Calculated properties

| crystal | symmetry | system | theory | remark | result | expt. |
|---|---|---|---|---|---|---|
| Pb2ZrTiO6 (lead zirconium titanium oxide) | Cm | holes | r2SCAN with spin–orbit coupling | - | highest power factor normalised by the relaxation time at 300 K 12 ×10¹⁰ W/(m K² s); highest power factor normalised by the relaxation time at 600 K 34 ×10¹⁰ W/(m K² s); highest power factor normalised by the relaxation time at 900 K 54 ×10¹⁰ W/(m K² s) | - |
| ZnGaAlTe4 (zinc gallium aluminum telluride) | I-4 | at 600 K | r2SCAN+rVV10 | - | cubic-to-harmonic force ratio in percent at classical thermal displacements 27; percentage contribution of four-phonon processes to the scattering of heat-carrying phonons 15; percentage of κ_lat carried by phonon coherences 3 | - |
| Sc3ZrGa12 intermetallic | P4/mmm | - | r2SCAN meta-GGA | - | first-neighbor distance r(Ga–Ga) 2.86 Å; minimum scandium–gallium bond distance d_min 2.86 Å; minimum zirconium–gallium bond distance d_min 2.88 Å | - |
| BaRhBiSb (barium rhodium bismuth antimonide) | P4/nmm | - | r2SCAN+rVV10 | - | unsigned on-site spin magnetic moment (Rh, w/ SOC) 0.33 μB; net spin magnetisation including spin-orbit coupling 0.42 μB per formula unit | - |
| dimorphite (As4S3) | Pnma | at 1 GPa | HSE06+D3 | - | theoretical bandgap 2.7 eV | - |
| SnO (tin oxide) | Pnma | - | r2SCAN+rVV10 | - | average volume per atom 19 A^3/atom | SnO (P4/nmm): volume = 18.13 Å³/atom (296 K, diffraction) |
| Ga(SO4)F | P-1 | - | r2SCAN meta-GGA | - | ion-clamped dielectric constant 2.62; lattice contribution to the permittivity ε_latt 3.99; real part of the refractive index 1.62; birefringence Δn 0.056; normal-incidence reflectivity from ε_∞ 0.056; electronic polarizability 6.71 Å³ per formula unit | - |
| MgScV2N (magnesium scandium vanadium nitride) | P4/mmm | - | PET-MAD-S 1.6 (machine-learned potential) | - | average volume per atom 14 A^3/atom | - |
| Sc4GeSbTe2 | P2/m | - | r2SCAN meta-GGA | - | Fermi-level DOS projected onto Sc 3d orbitals (per eV per Sc atom) 0.54; Fermi-level DOS projected onto Ge 4s orbitals (per eV per Ge atom) 0.002; Fermi-level DOS projected onto Ge 4p orbitals (per eV per Ge atom) 0.057; Fermi-level DOS projected onto Sb 5s orbitals (per eV per Sb atom) 0.003; Fermi-level DOS projected onto Sb 5p orbitals (per eV per Sb atom) 0.055; Fermi-level DOS projected onto Te 5s orbitals (per eV per Te atom) 0.002 | - |
| Ag3 S2 Se2 V1 | Cmm2 | holes | r2SCAN with spin–orbit coupling | The undoped crystal's own electrons and holes change the coefficient by 10 μV/K or more up to 10¹⁸ per cm³ at 600 K and up to 10¹⁹ at 900 K, and the second set's often at heavier doping and lower temperature too. Those values hang on the gap, and on giving electrons and holes the same relaxation time. r2SCAN usually makes a gap too narrow. HSE06 gives these bands a gap of 1.57 eV | maximum power factor per unit relaxation time (PF/τ) for Seebeck magnitudes ≥ 100 μV/K at 300 K 15 ×10¹⁰ W/(m K² s) | - |
| Cs3KPu2Br9 | P-1 | - | r2SCAN+U | - | V_zz(K) -0.53 ×10²¹ V/m²; asymmetry parameter of the electric field gradient at K 0.09; abs(C_Q) for K 0.771 MHz; highest NQR transition frequency for K 0.386 MHz | - |
| Pd5Ag3 intermetallic | Cmmm | -0.8% uniaxial strain along [010] | PET-OMAD-S (machine-learned potential) | - | average volume per atom 15 A^3/atom | - |
| ordered InAs0.2Sb0.8 | Cmmm | - | MS-PBEl | - | DOS within ~0.2 eV of E_F 0.477 states/eV per atom | - |
| Ba3Ga2Ge2 (barium gallium germanide) | Immm | on the lattice of Ba3Al2Ge2 | DFT (PBEsol) | - | bulk modulus B_0 32 GPa | - |
| Ba2MnTe3 | Cmcm | - | r2SCAN+rVV10 | - | average net Bader charge per Ba atom 1.42 e; average net Bader charge per Mn atom 0.86 e; average net Bader charge per Te atom -1.23 e | - |
| Ca1 Ge1 Ru2 Si1 | I4mm | on the lattice of CaCo2SiGe | vdW-DF-cx | - | DOS within ~0.2 eV of E_F 0.670 states/eV per atom | - |